compound; space group; theory; result; experimental value
Sc5Ni4Ru; P4/mmm; r2SCAN; "imaginary part of the interband dielectric function at 0.5 eV 60; imaginary part of the interband dielectric function at 0.75 eV 41; imaginary part of the interband dielectric function at 1 eV 24; imaginary part of the interband dielectric function at 1.25 eV 13; imaginary part of the interband dielectric function at 1.5 eV 9.5; imaginary part of the interband dielectric function at 2 eV 7.9"; -
Ag2CdSiS4; Pmn21; r2SCAN; "cell length a 7.647 Å; b lattice parameter 7.034 Å; unit-cell parameter c 6.606 Å; ρ_calc 4.528 g/cm3; mean nearest-neighbour distance 2.279 Å"; a = 7.957 Å (single crystal, 294 K, single-crystal X-ray diffraction, on the paper's own axes)